r2SCAN meta-GGA gives CaCoPt2Si2 (Cmmm) a density of electronic states at εF of 0.35 per eV per atom. r2SCAN meta-GGA predicts that Sr2Pt4GeSb3 (P-4m2, No. 115) has a density of electronic states at εF of 0.47 per eV per atom. HSE06 with spin–orbit coupling gives Hg2CdZnS4 (I-42m) an undoped conductivity σ divided by scattering time τ at 900 K of 0.0013 ×10¹⁸ per Ω m s. r²SCAN+rVV10 predicts that ZnO(11-20) (P6_3mc) grown on Ga2O3(01-12) (R-3c) has a separation work of 2.69 J/m^2, a shortest nearest-neighbour distance across the interface of 1.89 Å and a dipole-induced potential shift at the interface of -0.532 eV. r2SCAN meta-GGA predicts that CaEu2MoO6 (P21/c) has a Ca-site Vzz of -0.84 ×10²¹ V/m², a ηQ(Ca) of 0.84, a Ca quadrupolar coupling constant CQ (absolute value) of 0.827 MHz, a position of the highest-frequency peak in the calcium NQR spectrum of 0.164 MHz, a Mo-site Vzz of -3.63 ×10²¹ V/m² and a ηQ(Mo) of 0.46. r2SCAN meta-GGA predicts that Hg2SnF8 (C2/m, No. 12) has an electron effective mass of 0.43 m0. PBEsol+DMFT gives Zr8Cr (I4/mmm) a largest persistent d-electron local moment in the paramagnet of 1.092 μ_B, a largest instantaneous d-shell magnetic moment of 2.288 μ_B and a quasiparticle mass enhancement of 1.178. r2SCAN meta-GGA predicts that TlGdTi2O6 (Pmn21) has a ΔHf of -2.96 eV per atom. r²SCAN+rVV10 predicts that YCuTe2 (Pnma, No. 62) has a conduction-band density-of-states effective mass of 2.1 m0, a conduction-band effective DOS at room temperature of 7.8e+19 per cm³, an energy separation to the next conduction band of 0.00 eV, an effective mass of holes of 0.44 m0, a density of states effective mass of holes of 0.48 m0 and a valence band effective density of states Nv at room temperature of 8.4e+18 per cm³. r2SCAN meta-GGA gives FeCoB (P4/mbm, No. 127) a ΔHf of -0.21 eV per atom. HSE06 hybrid DFT gives Ca2AuGa3 (Cm, No. 8) (-0.8% uniaxial strain along [001]) a calculated band gap of 0.00 eV. r²SCAN+rVV10 gives Pd3Bi2S2 (C2/m) a majority-minus-minority spin polarisation of the current of 0.00 %, an rms Fermi velocity of 6.01 10⁵ m/s, a lowest Drude plasma frequency in any crystal direction of 2.88 eV, a ρλ product of 24.9 10⁻¹⁶ Ω m², a ρλ figure of merit along the optimum axis of 19.2 10⁻¹⁶ Ω m² and a ρλ along the worst axis of 37.5 10⁻¹⁶ Ω m². r2SCAN meta-GGA predicts that Ba2Ag2Au4Al (I4/mmm, No. 139) has a V/N of 24.3 Å³ per atom. r²SCAN+U gives CaZnFe(AsO4)2(O2) (P-1, No. 2) (remark: without LO-TO splitting) a maximum zone-center phonon frequency (no LO-TO splitting) of 1186 cm^-1. r2SCAN meta-GGA predicts that Ta2Cr3Si (R-3m, No. 166) has a bulk modulus K of 255 GPa. HSE06 hybrid DFT predicts that an AgCrHfS4(110) slab (Imma, No. 74) (a half layer of Ag termination above S, from the bulk band edges) has a surface ionization energy of 5.98 eV. r²SCAN0 gives Cs2AgSbCl6 double perovskite (Fm-3m) a ΔHf of -1.53 eV per atom. r²SCAN+rVV10 predicts that ordered In0.5Al0.5Cl3 (C2, No. 5) has a ΔHf of -1.65 eV per atom. r²SCAN+rVV10 shifted to the HSE06 gap predicts that Sr2PtCl8 (C2/m, No. 12) has a threshold energy for direct absorption of 1 per micrometer of 3.36 eV, a calculated offset of the absorption onset above the band gap of 0.40 eV, a threshold energy for direct absorption of 10 per micrometer of 3.66 eV, a direct-transition absorption coefficient α(589 nm) of 0.00 per μm and a theoretical maximum power conversion efficiency of a 0.5 μm thick solar cell from direct absorption of 1.9 %. r2SCAN meta-GGA gives SrSnO3 (C2/m, No. 12) an electron effective mass of 0.36 m0. r2SCAN meta-GGA predicts that ZnTiSiO5 (Cc, No. 9) has an average Bader charge of Zn of 1.38 e, an average Bader charge of Ti of 2.39 e, an average Bader charge of Si of 3.33 e and an average Bader charge of O of -1.42 e. v2-sregTM predicts that PtTe2 (P6_3/mmc, No. 194) has a calculated band gap of 0.00 eV. Experiment gives PtTe2 (layered 1T, P-3m1) a band gap of 0.5 eV (monolayer, scanning tunneling spectroscopy). r2SCAN meta-GGA gives trigonal BaSi2 (P-3m1, No. 164) a phonon energy at 50% accumulation of the 77 K electrical resistivity of 12 meV. r2SCAN meta-GGA gives YPtGe (Pnma, No. 62) a mean on-site interatomic force constant (IFC) for Y of 109 N/m, a mean on-site interatomic force constant (IFC) for Pt of 112 N/m and a mean on-site interatomic force constant (IFC) for Ge of 134 N/m. r²SCAN+rVV10 predicts that Cs2BaI2Cl2 (I4/mmm) has a Cl-site Vzz of 0.97 ×10²¹ V/m², a ηQ(Cl) of 0.15, a Cl quadrupolar coupling constant CQ (absolute value) of 1.91 MHz and a position of the highest-frequency peak in the chlorine NQR spectrum of 0.957 MHz. r2SCAN meta-GGA gives Cu7Ag (I4/mmm, No. 139) a Δa/a (%) per 1% ΔV/V of 0.33 and a per cent change in c-axis length for a unit-cell volume change of 1 per cent of 0.34. HSE06 with spin–orbit coupling gives CuScHfS4 (Imma, No. 74) a Seebeck tensor component Saa at 600 K without doping of -133 μV/K, a Seebeck tensor component Saa at 900 K without doping of -105 μV/K, an intrinsic Seebeck coefficient along the b axis at 600 K of -332 μV/K, an intrinsic Seebeck coefficient along the b axis at 900 K of -186 μV/K, an intrinsic Seebeck coefficient along the c axis at 600 K of -136 μV/K and an intrinsic Seebeck coefficient along the c axis at 900 K of -40 μV/K. r²SCAN with HSE06 band edges predicts that the point defect Eu_Sr in SrBe2N2 (I4/mcm, No. 140) (in the growth that favours it most) has an E_f(q = +1, EF = E_VBM) of -1.47 eV and an E_f(q = 0, EF = E_VBM) of -0.02 eV. r2SCAN meta-GGA gives AlGaAs2(110) covered by PtGe an interface energy of 0.781 J/m^2. HSE06 with spin–orbit coupling gives conduction electrons in Ca2Ga2Se2S3 (P-3m1, No. 164) a maximum power factor divided by relaxation time at room temperature of 2.4 ×10¹⁰ W/(m K² s), a maximum power factor divided by relaxation time at 600 K of 6.0 ×10¹⁰ W/(m K² s) and a maximum power factor divided by relaxation time at 900 K of 9.3 ×10¹⁰ W/(m K² s). r²SCAN+rVV10 gives Sn3Ge3Se2Te4 (Cm) (at 4.5 GPa) (remark: without LO-TO splitting) a maximum zone-center phonon frequency (no LO-TO splitting) of 180 cm^-1. r2SCAN meta-GGA predicts that La3Mg3IrPt2 (P-62m, No. 189) has an interband part of Im ε(ω) at a photon energy of 3 eV of 11 and an interband part of Im ε(ω) at a photon energy of 5 eV of 7.1.